C4HN5 (P21/c, Z = 4, 200 K, diffraction) | measured | unit cell volume 509 Å³, or 12.72 Å³ per atom
CeSnRh (P-62m, Z = 3, powder X-ray diffraction) | measured | unit cell volume 196.8 Å³, or 21.87 Å³ per atom
C9H5FNO2 (P-1, Z = 2, 293 K, diffraction) | measured | unit cell volume 393.1 Å³, or 10.92 Å³ per atom
Ir2La (C15 Cu2Mg type, Fd-3m, 24 atoms per cell) | measured | unit cell volume 454 Å³, or 18.92 Å³ per atom
Ta3AlC2 (P63/mmc, 12 atoms per cell, 293 K, diffraction) | measured | unit cell volume 158.2 Å³, or 13.18 Å³ per atom
CaCl2O2 (Ccce, Z = 8, diffraction) | measured | unit cell volume 415.4 Å³, or 10.39 Å³ per atom
Ti2Ni2In (P42/mnm, 20 atoms per cell, powder, X-ray diffraction) | measured | unit cell volume 300.4 Å³, or 15.02 Å³ per atom
U3Ni3Sn4 (I-43d, 40 atoms per cell, diffraction) | measured | unit cell volume 817.6 Å³, or 20.44 Å³ per atom
TaRhSi (Pnma, 12 atoms per cell) | measured | unit cell volume 174.1 Å³, or 14.51 Å³ per atom
NaC10NF14 (P-1, Z = 2, 100 K, diffraction) | measured | unit cell volume 611.5 Å³, or 11.76 Å³ per atom
H8C5SN2 (Cmcm, Z = 4, 296 K, diffraction) | measured | unit cell volume 647 Å³, or 10.11 Å³ per atom
AlPO4 (berlinite (trigonal), P3121, Z = 3, 858 K) | measured | unit cell volume 243.2 Å³, or 13.51 Å³ per atom
Ba2CuSi2O7 (P-421m, Z = 2, diffraction) | measured | unit cell volume 364.6 Å³, or 15.19 Å³ per atom
Cs2SiF6 (K2PtCl6 type, Fm-3m, 36 atoms per cell) | measured | unit cell volume 700.2 Å³, or 19.45 Å³ per atom
AgAsF7 (Pnma, 36 atoms per cell, diffraction) | measured | unit cell volume 522.9 Å³, or 14.52 Å³ per atom
RhSe2 (C2, Pa-3, 12 atoms per cell) | measured | unit cell volume 212.1 Å³, or 17.68 Å³ per atom